tetragonal Cu₂GeLa₅ [#140]; DFT-r2SCAN; mean atomic volume 28 Å3/atom
Mg5Sn2 [Ibam]; DFT-HSE06 (remark: doubtful: it includes the strain energy of another functional's geometry); E_form -0.1 eV/atom
rhombohedral MgN₂Ti [#166]; r2SCAN + SOC (remark: The undoped crystal's own electrons and holes change the coefficient by 10 μV/K or more up to 10¹⁸ per cm³ at 600 K and up to 10¹⁹ at 900 K, and the second set's often at heavier doping and lower temperature too. Those values hang on the gap, and on giving electrons and holes the same relaxation time. r2SCAN usually makes a gap too narrow. HSE06 gives these bands a gap of 1.27 eV); Seebeck coefficient at zero doping and T = 600 K -41 uV/K; Seebeck coefficient at zero doping and T = 900 K -42 uV/K
monoclinic Cl₂S₂Sn₃ [#12]; r2SCAN+rVV10; minimum Sn–S interatomic distance 2.65 angstrom; minimum Sn–Cl interatomic distance 2.83 angstrom
tetragonal IrNiTa₂ [#123]; DFT-r2SCAN; minimum Ta–Ir interatomic distance 2.76 angstrom; minimum Ta–Ni interatomic distance 2.76 angstrom
tetragonal BFe₅Si₂ [#140], j: 0.95, double counting: fixed, bands: r2scan, kelvin: 600; r2SCAN+DMFT at 600 K with J = 0.95 eV and a fixed double counting; magnetic-ion share of the DMFT DOS at the gap edge where that share is smaller (0 if gapless or if a wide band sets the gap) 0.00 %
orthorhombic Ca₂LaNi [#38]; DFT-r2SCAN; Drude plasma frequency 3.16 eV; √⟨v_F²⟩ 4.02 ×10⁵ m/s; ρ_0 × λ 20.9 ×10⁻¹⁶ Ω m²; min. plasma freq. 2.15 eV; maximum plasma frequency 3.74 eV; product of bulk resistivity and mean free path (ρ_0λ) along the optimal axis 14.4 ×10⁻¹⁶ Ω m²
cubic Cu₃OZr₃ [#227]; DFT-r2SCAN; minimum Zr–O interatomic distance 2.25 angstrom; smallest copper–copper separation d_min 2.54 angstrom
tetragonal AsNdOZn [#129]; DFT-HSE06 (remark: 4f levels left out); calculated minimum direct band gap 1.64 eV; vs expt.: optical gap = 1.9 eV (roughly, at an unstated temperature, by optical measurement)
orthorhombic Ag₂SeSnTe₂ (100) surface [#36], outermost layer Te, subsurface Ag, from the bulk band edges; DFT-HSE06; surface electron affinity (EA) 4.8 eV
Ba3Sr2CaPd3Ag3 [C2]; MACE-MPA-0 (machine-learned potential); mean atomic volume 31 Å3/atom
tetragonal Ga₄GeO₄ [#82]; DFT-PBEsol; mean atomic volume 16 Å3/atom